Computed values

At the PBEsol+DMFT at 600 K, paramagnetic level, layered perovskite MoSr2O4 shows a DMFT mass renormalization of 2.22, a DMFT Sommerfeld coefficient C_el/T per formula unit of 15.2 mJ/(mol K²), a largest instantaneous local magnetic moment along one axis from DMFT of 1.90 μB, a DMFT long-time local moment along one axis in the paramagnetic state, maximum over sites of 0.99 μB and a calculated energy gap of the paramagnetic state from dynamical mean-field theory of 0.0 eV. In experiments on it, the Sommerfeld coefficient is 11.97 mJ/(mol K²) (below 10 K, by heat-pulse calorimetry, on a polycrystal) and the band gap is 0 eV (a metal, no gap).